F6 Mg1 Sn2 (#14) by DFT-r2SCAN → formation enthalpy -2.85 eV per atom
Li1 Ni2 Si2 (#139) by DFT-r2SCAN → modulus of rigidity 37 GPa, Young's modulus (Y) 101 GPa
Ba1 I1 Sb1 Se2 (#62) by r2SCAN+rVV10 → formation enthalpy -1.22 eV per atom
C6 Nb1 Ta4 Ti1 (#156), [0001] axis strained uniaxially by +1.6% by PET-OMat-S (machine-learned potential) → mean atomic volume 11.2 Å³ per atom
Co1 Mn1 N2 (#166) by DFT-r2SCAN → density 6.99 g/cc, ΔE vs. competing phases 143 meV/atom, cohesive energy (E_coh) 4.54 eV per atom, N(EF) 0.35 per eV per atom
B1 C1 Li1 (#194) by PET-MAD-S 1.6 (machine-learned potential) → mean atomic volume 7.5 Å³ per atom
Al1 C1 O1 Sc1 (#156) by r2SCAN, from the elastic constants → longitudinal elastic wave velocity of the polycrystalline aggregate 9.97 km s⁻¹, vt (polycrystal) 5.98 km s⁻¹, elastic Debye temperature 867 K
Be2 Li1 Pt1 (#225) by DFT-r2SCAN → total magnetic moment per atom 0.00 μB per atom
I2 N2 Th1 Zr1 (#59) by DFT-HSE06 → theoretical band-gap energy 1.70 eV
Au1 Pb2 Pt2 Y2 (#115) by DFT-r2SCAN → mean atomic volume 23.0 Å³ per atom
InS (C2/m), sheet, 5 layers by r2SCAN+D4 → energy of cleavage 0.43 J m⁻²
B2 Co1 Ta1 (#62) by DFT-PBE → mean atomic volume 9.6 Å³ per atom
SrAlTaO5 (C2/c) by DFT-r2SCAN → theoretical band-gap energy 4.44 eV
Mn1 O6 V5 (#164) by r2SCAN+U → formation enthalpy -2.09 eV per atom
As1 Mn1 Rh1 (#129) by DFT-r2SCAN → maximum magnetic moment on an individual atom 3.80 μ_B, spontaneous magnetization 0.90 T, magnitude of the spin polarisation of the Fermi-level density of states 1 %, magnetic energy difference ΔE = E_other − EFM (lowest-energy other order) 22 meV per magnetic atom [observed: As1 Mn1 Rh1 (hexagonal Fe2P-type, P-62m): ordered moment = 3.55 μB (for Mn, 6 K, neutron diffraction)]
α-MgSO₄ by DFT-r2SCAN → density 3.02 g/cc, cohesive energy (E_coh) 4.79 eV per atom [observed: density = 2.96 g/cm³ (orthorhombic); MgSO4 (phase not stated): cohesive energy = 2708.1 kJ/mol (enthalpy of atomisation at 298 K)]
Br2 Ti1 (#164), double counting: following, kelvin: 600 by PBEsol+DMFT at 600 K, paramagnetic → DMFT gap in the paramagnetic phase 0.7 eV, largest long-lived local moment along one axis in paramagnetic DMFT 1.9 μ_B, largest DMFT instantaneous local moment m_inst along the spin quantisation axis 2.10 μ_B
K1 O8 P2 Sb1 (#148) by r2SCAN+rVV10 → density 3.64 g/cc, ΔE vs. competing phases -21 meV/atom, cohesive energy (E_coh) 5.02 eV per atom
NdNbO4 (C2/c) by PBEsol, quasi-harmonic to first order → αL (directional mean, 300 K, PBEsol) 11.2 ppm/K, PBEsol mean coefficient of linear thermal expansion (CLTE) between 300 and 1000 K 12.3 ppm/K, average Grüneisen parameter at 300 K (PBEsol) 1.77, (∂P/∂T)_V at 300 K from PBEsol 4.31 MPa/K [observed: linear thermal expansion coefficient = 10.3 10⁻⁶/K (fergusonite, dilatometry)]
MnNiPtCu (Pmmm) by DFT-PBE → total magnetic moment per atom 1.08 μB per atom
Cs1 F6 Fe1 Mn1 (#74) by r2SCAN+U → maximum magnetic moment on an individual atom 4.18 μ_B, spontaneous magnetization 0.00 T, magnetic energy difference ΔE = E_other − EFM (lowest-energy other order) -75.2 meV per magnetic atom
TlIn3AsP3 (Pmm2) by HSE06 with spin-orbit coupling → HSE06 single-axis weight of the spin polarisation at the bottom of the conduction band 51 %, HSE06 spin splitting at the conduction band minimum 0.000 meV, bandgap calculated using HSE06 with SOC 0.56 eV, uniaxial share of the spin texture around the valence band maximum, calculated with HSE06 76 %, VB-edge spin splitting Δv from HSE06 0.000 meV, HSE06 valence-band split-off energy 0.256 eV
Cu1 Li3 O5 Sb1 (#2) by DFT-r2SCAN → density 4.97 g/cc, ΔE vs. competing phases 42 meV/atom, cohesive energy (E_coh) 4.27 eV per atom
NbRu2Al (Fm-3m) by PET-OMAD-S (machine-learned potential) → bulk modulus K 230 GPa
SbSBr (Pnma) by DFT-r2SCAN → lightest principal electron mass 0.27 m_0, effective electron mass mn* in the direction of largest mass 1.45 m_0, electron density-of-states effective mass 1.43 m_0, splitting between the lowest and next conduction bands at the conduction band minimum 0.27 eV, smallest vertical gap to the next band up among states near the conduction band edge 0.00 eV, minimum eigenvalue of the hole effective-mass tensor 0.79 m_0
Lu1 Pt1 Si1 (#62) by DFT-r2SCAN → density 12.44 g/cc, ΔE vs. competing phases -44 meV/atom, cohesive energy (E_coh) 6.16 eV per atom, N(EF) 0.35 per eV per atom
S3 Sb4 Te3 (#8), free-standing 2D crystal, N = 2 layers by PBE+D3(BJ) → energy of cleavage 0.40 J m⁻²
B1 Ca1 Mg4 (#164) by DFT-PBEsol → mean atomic volume 21.0 Å³ per atom
B1 Be1 Hf1 Tc1 (#38) by DFT-r2SCAN → formation enthalpy -0.64 eV per atom
SnSe (dopant: Na, doping density: 10^16/cm³, growth: 540 °C at anion share 0.5) by r2SCAN (remark: in holes, at the solubility limit) → log10 doping limit (cm⁻³) 20.35
rock salt ScN, -1.2% (001) biaxial strain by DFT-PBEsol → mean atomic volume 10.9 Å³ per atom [observed: unstrained ScN (Fm-3m): volume = 10.94 Å³/atom (diffraction)]
Mg2 N4 Re1 Zn1 (#31) by DFT-r2SCAN → maximum magnetic moment on an individual atom 0.33 μ_B, spontaneous magnetization 0.00 T, magnetic energy difference ΔE = E_other − EFM (lowest-energy other order) -3.7 meV per magnetic atom